First-principles data

Q: What does r²SCAN give for MgCdSSe in P3m1 (remark: without LO-TO splitting)?
A: The top zone-centre optical mode is 334 1/cm.

Task: estimate the SevenNet-0 (machine-learned potential) result for CrGe2 in I4/mmm (constrained to the CrSi2 lattice) (remark: without LO-TO splitting).
Answer: top zone-centre optical mode 369 1/cm

Task: estimate the GGA-PBEsol result for orthorhombic V2O5 in Pmmn (+1.5% biaxial strain parallel to (100)) (remark: without LO-TO splitting).
Answer: top zone-centre optical mode 1035 1/cm
Measurements on unstrained V2O5 (Pmmn) find a highest zone-centre phonon of 992 cm⁻¹ (Raman spectroscopy).

Task: estimate the GGA-PBEsol result for ZnHg3Te4 in Amm2 (remark: without LO-TO splitting).
Answer: top zone-centre optical mode 160 1/cm